DFT results

Calculations on Ta7W in No. 229 with PBEsol yield a B0 of 220 GPa. With PBEsol, we obtain for zinc-blende ZnSe in No. 216 a B0 of 65 GPa. When it is measured, the bulk modulus is 62 GPa (zincblende, ultrasonic). Calculations on Na2AuAs in No. 63 with r²SCAN yield a B0 of 34 GPa. Calculations on AlRu in No. 194 with MACE-MPA-0 (machine-learned potential) yield a B0 of 175 GPa. Measurements on AlRu (Pm-3m) find a bulk modulus of 208 GPa (polycrystal, experimental column of Table 8). With PET-OMat-S (machine-learned potential), we obtain for Nb3TaN4 in No. 187 a B0 of 331 GPa. With r²SCAN, we obtain for CrReRuP in No. 82 a B0 of 234 GPa. Calculations on NaCu2 in No. 191 with PET-OMat-S (machine-learned potential) yield a B0 of 32 GPa. Calculations on NaCa2Ru2Si2 in No. 139 with r²SCAN yield a B0 of 42 GPa. Calculations on MoFeB2 in No. 109 with SevenNet-0 (machine-learned potential) yield a B0 of 251 GPa. Calculations on rock-salt sodium fluoride with PBE yield a B0 of 45 GPa. Measurements on NaF (Fm-3m) find a bulk modulus of 46.7 GPa (villiaumite, piston-cylinder compression). Calculations on titanium mononitride in No. 194 with r²SCAN yield a B0 of 292 GPa. Experiment gives TiN (rock salt (B1), Fm-3m) a bulk modulus of 288 GPa. Calculations on Ba2Pt in No. 164 with r²SCAN yield a B0 of 15 GPa. With PBEsol, we obtain for Ca3NSb in No. 221 a B0 of 62 GPa. Calculations on tungsten monoboride in No. 187 with PBE yield a B0 of 290 GPa. Experimentally, WB (I41/amd) has a bulk modulus of 381 GPa (powder, radial X-ray diffraction in a diamond anvil cell to 36 GPa). Calculations on B2 TiRu in Pm-3m with PET-OMAD-S (machine-learned potential) yield a B0 of 206 GPa. Calculations on TlSe-type thallium indium disulfide with PBEsol yield a B0 of 33 GPa. Calculations on EuMg2In5 in P4/mmm with PBE yield a B0 of 39 GPa. With r²SCAN, we obtain for LiAg2InF6 in No. 225 a B0 of 67 GPa. Calculations on Cr2BeB6 in P6/mmm (no spin) with r²SCAN yield a B0 of 273 GPa. Calculations on Zr3Ir3PbBi2 in No. 44 with r²SCAN yield a B0 of 143 GPa. With PET-OMAD-S (machine-learned potential), we obtain for TiSnS4 in No. 82 a B0 of 13 GPa. With PET-OMAD-S (machine-learned potential), we obtain for pyrite-type ruthenium disulphide in No. 205 a B0 of 173 GPa. Calculations on AlB2-type hafnium diboride in No. 191 with LDA yield a B0 of 278 GPa. Experiment gives it a bulk modulus of 210 GPa (298 K, derived from measured Young's and shear moduli; common value for TiB2, ZrB2 and HfB2). Calculations on CoZnGa3 in No. 166 with r²SCAN yield a B0 of 88 GPa. Calculations on Ga3AlP4 in No. 156 with PET-OMAD-S (machine-learned potential) yield a B0 of 78 GPa. Calculations on VMnGe in No. 189 with r²SCAN yield a B0 of 105 GPa. With PBEsol, we obtain for NiRuCu2 in No. 139 a B0 of 214 GPa. Calculations on LiMgAgSn in No. 216 with LDA yield a B0 of 66 GPa. With PBEsol, we obtain for L12 scandium trialuminide in No. 221 (under 15 GPa) a B0 of 148 GPa. Experiment gives ScAl3 (L1_2, Pm-3m) at ambient pressure a bulk modulus of 99 GPa (298 K). With PBEsol, we obtain for Y4Cd3Hg in No. 229 a B0 of 67 GPa. With r²SCAN, we obtain for zircon thorium germanate a B0 of 168 GPa. Experimentally, it has a bulk modulus of 184 GPa (zircon, 300 K, high-pressure powder x-ray diffraction). Calculations on MoGe2 in Pnma with r²SCAN yield a B0 of 172 GPa.